Simulation summary

crystal & space group & system & theory & remark & result & experiment \\
\hline
a-Ga0.08Si0.29Te0.63 & - & - & r2SCAN+rVV10 & a learned potential made the glass; this method failed its lab check; its conductivities tend to be low & κAF at 600 K 0.122 W m-1 K-1 & - \\
LaPd4In2 & I4/mmm & (101) surface, ending in half a plane of La over In & r²SCAN & - & direction-averaged surface stress (tensile positive) 1.3 N/m & - \\
ordered CdGe0.5Si0.5As2 & I-4 & evaluated at temperature T = 600 K & r2SCAN+rVV10 & - & lattice thermal conductivity along the a axis 3.1 W m-1 K-1; lattice thermal conductivity along the b axis 3.1 W m-1 K-1; lattice thermal conductivity along the c axis 2.8 W m-1 K-1 & - \\
MgNb2Ir3Sb3 & Cc & - & r²SCAN & - & convex hull distance ΔE_hull 0.0 meV/atom; cohesive energy 5.53 eV atom⁻¹; density 10.63 g cm⁻³; formation energy per atom including spin-orbit coupling -0.674 eV atom⁻¹ & - \\
half-Heusler titanium cobalt antimonide (100) & - & terminated by half a plane of Co over TiSb, from the bulk band edges & HSE06 & - & E_vac − E_VBM 4.37 eV & - \\
MgGaAlTe4 & I-4 & - & r²SCAN & - & cell volume per atom 32.8 A^3/atom & - \\
La6SnSe5 & C2/m & - & HSE06 & - & calculated band gap with SOC 0.00 eV & - \\
C10H12N2O8S2 & P-1 & (001)-plane biaxial strain: +1% & HSE06+D3 & - & maximum first-shell H–neighbour separation r_max 1.081 angstrom & - \\
baddeleyite-type hafnium oxide & - & S_O-Sn_Hf pair & HSE06 & S_O–Sn_Hf(+8) has rearranged away from the named sites; the host may rearrange around S_O–Sn_Hf(+8); S_O–Sn_Hf(+8) may not be converged; a level of S_O–Sn_Hf may be missing; shallow levels aren't counted & highest thermodynamically stable charge state 8 e & - \\
Sr2BiV3O11 & P-1 & vanadium antisite on the Bi site & HSE06 & - & (-/2-) charge transition level above the VBM 3.77 eV; (-/2-) charge transition level below the CBM 0.28 eV & - \\
Nb3Cr8Al & R3m & - & r²SCAN & - & cell volume per atom 13.4 A^3/atom & - \\
GdTi0.375Al0.625O3 & Pnma & statistically disordered mixed crystal & r2SCAN+U & - & mean magnitude of ms(Gd) inside atomic spheres 6.85 μ_B; mean magnitude of ms(Ti) inside atomic spheres 0.64 μ_B & - \\
ZnGa2GeO6 & P-6m2 & - & r²SCAN & - & cell volume per atom 10.8 A^3/atom & - \\
Ba2CePuO6 & P21/c & - & r2SCAN+U & - & convex hull distance ΔE_hull 0.0 meV/atom; density 7.36 g cm⁻³ & - \\
TiSe5 & Cmcm & (041) surface & r2SCAN+rVV10 & - & surface energy γ 0.24 J/m2 & - \\
Sb2S & P4/nmm & - & rVV10 & - & lowest zone-center optical phonon frequency (negative if imaginary) -69.80 1/cm & - \\
BaCu2GaSn & P4/nmm & - & r²SCAN & - & 5d-projected local density of states at the Fermi level per eV per barium atom 0.63; 3d-projected local density of states at the Fermi level per eV per copper atom 0.11; 4s-projected local density of states at the Fermi level per eV per gallium atom 0.044; 4p-projected local density of states at the Fermi level per eV per gallium atom 0.89; 5s-projected local density of states at the Fermi level per eV per tin atom 0.074; 5p-projected local density of states at the Fermi level per eV per tin atom 0.36 & - \\
cassiterite (tin dioxide) & - & uniaxially strained by +2.4% along [001] & r2SCANh & - & calculated minimum direct energy gap 2.452 eV & unstrained SnO2 (P42/mnm): optical gap 3.63 eV (powder, diffuse reflectance) \\
Se2S & P1 & -3.6% biaxial strain in the (001) plane & rev-vdW-DF2 & - & cell volume per atom 27.4 A^3/atom & - \\
filled β-Mn-type Mo3Ni2N & - & - & r²SCAN & - & density of electronic states at εF 0.39 per eV per atom & - \\
a-Ho0.9Ca0.1O1.45 on a GaN substrate & - & - & r²SCAN & a learned potential made the glass & density of the insulating layer 7.957 g cm⁻³; ion-clamped dielectric constant of the insulator 3.749 & - \\
ordered Ge0.4375Si0.5625 & P1 & hole transport & HSE06 + SOC & - & Seebeck coefficient at 600 K and a carrier concentration of 1e+18 cm⁻³ 556 μV K⁻¹; Seebeck coefficient at 600 K and a carrier concentration of 1e+19 cm⁻³ 362 μV K⁻¹; Seebeck coefficient at 600 K and a carrier concentration of 1e+20 cm⁻³ 187 μV K⁻¹; Seebeck coefficient at 600 K and a carrier concentration of 1e+21 cm⁻³ 59 μV K⁻¹ & - \\
Y3CoZn & P-1 & - & r²SCAN & - & density of electronic states at εF 0.71 per eV per atom & - \\
Y4Pd15Sb & P4/mmm & - & r²SCAN & - & Y 4d orbital occupancy per atom 2.0; EF-referenced center of mass of the occupied Y 4d partial DOS -2.79 eV; Pd 4d orbital occupancy per atom 9.4; EF-referenced center of mass of the occupied Pd 4d partial DOS -2.67 eV; Sb 5s orbital occupancy per atom 1.6; EF-referenced center of mass of the occupied Sb 5s partial DOS -9.90 eV & - \\